When SrPd2Bi in R-3m, #166 is calculated with r2SCAN+rVV10, the dip position in the reflection spectrum is 420 nm and the reflectance at the dip is 31 %.
When lanthanum metaphosphate in C222_1, #20 is calculated with HSE06 hybrid DFT, the ε_inf is 2.57, the refractive index (RI) is 1.60, the optical birefringence is 0.051, the below-gap reflectance is 0.054 and the α_el is 14.9 Å³ per formula unit. Experimentally, LaP3O9 (amorphous) has a refractive index of 1.6 (at 546.1 nm).
We ran r2SCAN+rVV10 on Pa2InSb3 in P-4m2, #115 and found that its density of states at the Fermi level with spin-orbit coupling is 0.62 per eV per atom.
We ran r2SCAN + SOC on V6CrRh in Cmmm and found that its magnetocrystalline anisotropy energy per unit volume is 0.062 MJ/m³ and its anisotropy energy E_ani is 0.0067 meV per magnetic atom.
We ran r2SCAN meta-GGA on CaCuSn4 in Cmcm, #63 and found that its Bader partial charge averaged over Ca sites is 1.38 e, its Bader partial charge averaged over Cu sites is -0.34 e and its Bader partial charge averaged over Sn sites is -0.26 e.
When C32H36FeN4 in P-1, #2 is calculated with r2SCAN+rVV10, the stiffness coefficient c11 is 22.0 GPa, the stiffness coefficient c12 is 13.2 GPa, the stiffness coefficient c13 is 10.5 GPa, the stiffness coefficient c22 is 17.4 GPa, the stiffness coefficient c23 is 12.1 GPa and the stiffness coefficient c33 is 23.9 GPa.
We ran r2SCAN+U on KV2(P2O7)2 in P-1 and found that its spin polarization of the current is 100 %.
When palladium disulfide in Pnnm, #58 is calculated with DFT (PBEsol), the average volume per atom is 17.1 Å3/atom. Experimentally, PdS2 (Pbca) has a volume of 18.99 Å³/atom (diffraction).
When Fe6Ga2Al in C2/m, #12 (double counting: fixed, bands: r2scan, kelvin: 600) is calculated with r2SCAN+DMFT at 600 K with a fixed double counting, the smaller of the magnetic-ion shares of the valence and conduction band edge states in DMFT, taken as 0 when no gap exists or a wide band sets it is 0.00 %.
We ran r2SCAN meta-GGA on Y2Cu2Al in Immm, #71 and found that its Y 4d projected DOS at the Fermi level (states/eV per Y atom) is 1.08, its Cu 3d projected DOS at the Fermi level (states/eV per Cu atom) is 0.090 and its Al 3p projected DOS at the Fermi level (states/eV per Al atom) is 0.47.
When Sr3RhIn3Ge2 in P-62m is calculated with r2SCAN meta-GGA, the stiffness coefficient c11 is 82.9 GPa, the stiffness coefficient c12 is 33.0 GPa, the stiffness coefficient c13 is 44.2 GPa, the stiffness coefficient c33 is 94.9 GPa and the stiffness coefficient c44 is 46.2 GPa.
We ran WC on NbIr in P4/mmm, #123 and found that its calculated VBM–CBM gap is 0.00 eV. As measured, NbIr (phase not stated) has a band gap of 0 eV (a metal, no gap).
When a complex of a substitutional Si impurity at the Hf site and a vacant O site in baddeleyite-type hafnium dioxide is calculated with r2SCAN meta-GGA (remark: some electrons of Si_Hf–v_O(-4) may be the host's own), the (2-/4-) charge transition level above the VBM is 4.42 eV.
When CaAl6(SO4)4(OH)12 in R-3m is calculated with r2SCAN+rVV10, the 1D u_rms(Ca) at 0 K is 0.059 Å, the 1D u_rms(Al) at 0 K is 0.045 Å, the 1D u_rms(H) at 0 K is 0.134 Å, the 1D u_rms(S) at 0 K is 0.040 Å and the 1D u_rms(O) at 0 K is 0.056 Å.
When NbWMn4 in P-3m1, #164 is calculated with r2SCAN meta-GGA, the density of electronic states at ε_F is 0.71 per eV per atom.
We ran HSE06 with r2SCAN's spin-orbit shift on a HfSSe/PtSeTe heterobilayer (remark: unreliable, as it has next to no gap) and found that its calculated bandgap of the bottom layer is 1.13 eV and its calculated bandgap of the top layer is 1.41 eV.